Simulation summary

Within DFT (r2SCAN), a random alloy of Zr2Co0.25Ir0.75 (I4/mcm) is found to have a ΔHf of -0.59 eV atom⁻¹.
Within r2SCAN+rVV10, Rb2Sc2NpTe6 (C2/m) is found to have a ΔHf of -1.37 eV atom⁻¹.
Within DFT (r2SCAN), Ca4AgCd3 (R-3m) is found to have a ΔHf of -0.34 eV atom⁻¹.
Within DFT (r2SCAN), Zn4PtO5 (P42/mmc, #131) is found to have a ΔHf of -1.37 eV atom⁻¹.
δ-AuSn was studied in hybrid DFT (HSE06), where its ΔHf equals -0.13 eV atom⁻¹. As measured, it has a formation enthalpy of -30.5 kJ/mol (at 273 K, by metal solution calorimetry).
Within PET-OMAD-S (machine-learned potential), ordered Mg2Si0.5Ge0.5 (R-3m, #166) is found to have a ΔHf of -0.22 eV atom⁻¹.
Within r2SCAN+rVV10, Al3CO2 (P1, #1) is found to have a ΔHf of -1.84 eV atom⁻¹.
YCdCu (I4mm) was studied in optB88-vdW, where its ΔHf equals -0.19 eV atom⁻¹.
SrMg7Ag5 (Imm2, #44) was studied in DFT (r2SCAN), where its ΔHf equals -0.16 eV atom⁻¹.
Ca2AlNbO6 (Fm-3m) was studied in DFT (PBEsol), where its ΔHf equals -3.09 eV atom⁻¹.
Within r2SCAN+rVV10, Sr2AuO3 (C2/m) is found to have a ΔHf of -2.16 eV atom⁻¹.
Within RPBE, ZrPt (Cmcm) is found to have a ΔHf of -1.10 eV atom⁻¹. As measured, ZrPt (Cmcm) has a formation enthalpy of -190 kJ/mol, or -0.99 eV/atom.
Within r2SCAN+U, SrCu2(SeO3)2Cl2 (P21, #4) is found to have a ΔHf of -1.36 eV atom⁻¹.
Within DFT (r2SCAN), Ca2Pd6B (Fm-3m, #225) is found to have a ΔHf of -0.70 eV atom⁻¹.
Within r2SCAN+rVV10, PdCO3 (Pnma) is found to have a ΔHf of -0.95 eV atom⁻¹.
Within DFT (r2SCAN), CsCl-type ThSb is found to have a ΔHf of -0.93 eV atom⁻¹.